{"formula": "Sc2NbN3", "sg": "No. 62", "xc": "r2SCAN", "N_3d(EF) of Sc in states/(eV·Sc atom)": 0.19, "N_4d(EF) of Nb in states/(eV·Nb atom)": 0.86, "N_2p(EF) of N in states/(eV·N atom)": 0.12}
{"formula": "Si", "case": "S on a lattice site (SSi), in the growth that favours it most", "xc": "r2SCAN with HSE06 band edges", "remark": "further charges may be stable", "charge-state +2 formation energy (EF at the VB maximum) [eV]": 1.38, "charge-state +1 formation energy (EF at the VB maximum) [eV]": 1.76, "charge-state 0 formation energy (EF at the VB maximum) [eV]": 2.61}
{"formula": "SrCaCu2Ga2", "sg": "No. 164", "xc": "r2SCAN", "ε″ (interband, 3 eV)": 3.8, "ε″ (interband, 5 eV)": 4.3}
{"formula": "C2H4LiO5P(001)", "sg": "No. 14", "case": "top layer H, then H (out of HO), O (out of HO), H, C, half a layer of O, P, half a layer of O, C, H (out of HO), O (out of HO), LiO and H", "xc": "r2SCAN+rVV10", "filled surface-state position with respect to the VB maximum [eV]": 0.13, "surface LUMO depth below the bulk conduction band minimum [eV]": 0.11, "directionally averaged tensile surface stress [N/m]": 0.1}
{"formula": "Remeika phase Pr3Co4Sn13", "xc": "r2SCAN", "N_5d(EF) of Pr in states/(eV·Pr atom)": 0.40, "N_3d(EF) of Co in states/(eV·Co atom)": 0.48, "N_5s(EF) of Sn in states/(eV·Sn atom)": 0.042, "N_5p(EF) of Sn in states/(eV·Sn atom)": 0.24}
{"formula": "YFeGeSi", "sg": "No. 63", "xc": "r2SCAN", "ρ_calc [g/cm3]": 5.82, "energy relative to the most stable decomposition products [meV per atom]": 107, "cohesive energy [eV/atom]": 4.86, "DOS at EF [per eV per atom]": 0.21}
{"formula": "C2H8Fe2N8O7S4", "sg": "No. 2", "xc": "r2SCAN+rVV10", "energy above the convex hull [meV per atom]": 337, "cohesive energy [eV/atom]": 4.12, "ρ_calc [g/cm3]": 2.15}
{"formula": "RbSnO(AsO4)", "sg": "No. 33", "xc": "HSE06", "computed energy band gap [eV]": 4.21}
{"formula": "Sb3O2F5", "sg": "No. 13", "xc": "r2SCAN+rVV10", "ionisation energy of the monolayer [eV]": 7.10, "single-layer electron affinity [eV]": 2.66, "monolayer thickness between outermost atomic centers [Å]": 7.92, "bulk interlayer spacing [Å]": 5.85, "minimum interlayer atom–atom distance [Å]": 2.69}
{"formula": "BaPtAs", "sg": "No. 109", "xc": "r2SCAN+rVV10", "spectral width of the indefinite-permittivity range [eV]": 0.06, "absorptive part ε2 of the interband dielectric function averaged from 800 to 2500 nm": 17}
{"formula": "dihafnium sulfide (0001)/hexagonal boron nitride (0001) interface", "xc": "r2SCAN+rVV10", "shortest nearest-neighbor distance across the interface [Å]": 2.41, "interfacial dipole [eV]": 1.44}
{"formula": "TiAlN2 (001) [rock salt (100)]/ferroelectric orthorhombic zirconia (110) interface", "xc": "r2SCAN+rVV10", "remark": "this method failed a lab check: work of separation", "ideal work of separation [J m⁻²]": 2.02}
{"formula": "NH4BAsO4F", "sg": "No. 9", "xc": "r2SCAN", "Kurtz–Perry effective second-harmonic generation coefficient dKP [pm/V]": 1.18, "maximum second-order NLO coefficient d for co-polarized fundamental and SH waves [pm/V]": 1.88, "Miller δ [pm/V]": 0.334}
{"formula": "CsCl-type KH", "sg": "No. 221", "case": "+1.2% biaxial strain in the (001) plane", "xc": "PBEsol", "mean atomic volume [Å³/atom]": 19.1, "lab value": "unstrained KH (Fm-3m): volume 23.15 Å³/atom (diffraction)"}
{"formula": "LiNdSb2", "sg": "No. 129", "xc": "r2SCAN", "incompressibility [GPa]": 53}
{"formula": "LaZnIn3", "sg": "No. 107", "xc": "r2SCAN", "CIELAB lightness L*": 83, "a*": 1, "color parameter b*": -2, "CIELAB chroma": 2}